Simulation summary

Compound; Space group; expt.; Functional; Result
CaCu8Sn3; P3m1; -; r2SCAN; "C_abs/V of a small sphere in water (400–700 nm) 14 μm²/μm³; C_abs/V of a small sphere in water (700–1350 nm) 2.7 μm²/μm³"
silicon nitride; R-3; Si3N4 (P63/m): volume 10.39 Å³/atom (150 K, diffraction); r2SCAN; average volume per atom 10 Å^3/atom
Sr4IrO6; R-3c; -; r2SCAN; "density 6.51 g cm⁻³; energy above the convex hull of competing phases -22 meV per atom; E_coh 5.35 eV atom⁻¹"
VO(SeO3); P21/c; -; HSE06; "max. abs. magnetic moment per V atom (within atomic spheres) 0.72 Bohr magnetons; max. abs. magnetic moment per O atom (within atomic spheres) 0.11 Bohr magnetons"